Computed values

According to r2SCAN, triclinic Ti2V2Mo5 [P1, no. 1] has a Ti 3d PDOS at EF (states/eV/Ti atom) of 1.00, a V 3d PDOS at EF (states/eV/V atom) of 1.07 and a Mo 4d PDOS at EF (states/eV/Mo atom) of 0.52.
At the r2SCAN level, orthorhombic Ta2NbRh3 [Pmma, no. 51] shows a g(EF) of 0.77 per eV per atom.
According to r2SCAN+rVV10, trigonal TiSnTaSe6 [P3m1, no. 156] has a volume of 23.5 Å^3/atom.
At the r2SCAN with spin–orbit coupling level, NbVPt6 [P4/mmm] shows a total spin magnetisation (μ₀M_spin) of 0.20 T.
At the PBEsol level, half-Heusler HoNiBi shows a lattice parameter a of 6.398 Å, a mass density of 10.97 g/cm³ and a ⟨dNN⟩ of 2.770 Å. In the lab, it shows a = 6.391 Å (polycrystal, powder X-ray diffraction).
At the r2SCAN+rVV10 level, P63/mmc Ru(10-10) on Pnma GeSe(100) (remark: this method failed a lab check: work of separation) shows a work of separation W_sep of 2.61 J/m².
At the PBEsol level, CaAg2TiS4 [I-4] shows a lowest zone-center optical phonon frequency (negative if imaginary) of 27.13 1/cm, a relative permittivity εr (electronic contribution, averaged over directions) of 7.380, a mean long-wavelength refractive index of 2.717 and a ne − no of -0.122.
At the r2SCAN level, trigonal CaSn(SO4)2 [P-3m1, no. 164] shows a principal EFG component Vzz at the Ca site of -3.58 ×10²¹ V/m², an EFG asymmetry parameter η at the Ca site of 0.00, a magnitude of CQ(Ca) of 3.53 MHz, a Ca NQR frequency ν_NQR (highest line) of 0.757 MHz, a principal EFG component Vzz at the Sn site of -3.74 ×10²¹ V/m² and an EFG asymmetry parameter η at the Sn site of 0.00.